First-principles data

Hf3ZrN4 in #123 | GGA-PBEsol | entropy at 298.15 K 170.56 J/(mol K)
InAlAsSb in #156 | PET-OMAD-S (machine-learned potential) | entropy at 298.15 K 147.20 J/(mol K)
AlBNAs in #160 | PET-OMAD-S (machine-learned potential) | entropy at 298.15 K 57.48 J/(mol K)
delafossite CuInO2 | GGA-PBEsol | entropy at 298.15 K 97.00 J/(mol K)
PtS in #131 | GGA-PBEsol | entropy at 298.15 K 56.12 J/(mol K) [observed: standard entropy = 55.1 J/(mol K) (cooperite, 298.15 K)]
wurtzite InAs in #186 | PET-OMAD-S (machine-learned potential) | entropy at 298.15 K 79.62 J/(mol K) [observed: InAs (F-43m): standard entropy = 75.7 J/(mol K) (single crystal, 298 K)]
2H-SiC in P63mc, at 6 GPa | PET-OMAD-S (machine-learned potential) | entropy at 298.15 K 16.728 J/(mol K) [observed: SiC (α, P63mc) at ambient pressure: standard entropy = 16.62 J/(mol K) (298 K)]
hcp Ru | GGA-PBEsol | entropy at 298.15 K 27.46 J/(mol K) [observed: standard entropy = 6.82 cal/(mol K) (298 K, low-temperature calorimetry)]
Be in #194, at 4.5 GPa | PET-OMAD-S (machine-learned potential) | entropy at 298.15 K 8.332 J/(mol K) [observed: Be (P63/mmc) at ambient pressure: standard entropy = 9.5 J/(mol K) (298.15 K, evaluated compilation)]
MoAl5 in #182 | PET-OMAD-S (machine-learned potential) | entropy at 298.15 K 138.00 J/(mol K)
AlB2-type NbB2 | GGA-PBEsol | entropy at 298.15 K 39.09 J/(mol K) [observed: standard entropy = 37.7 J/(mol K) (298 K)]
CaAlSiH in #156 | PET-OMAD-S (machine-learned potential) | entropy at 298.15 K 84.20 J/(mol K)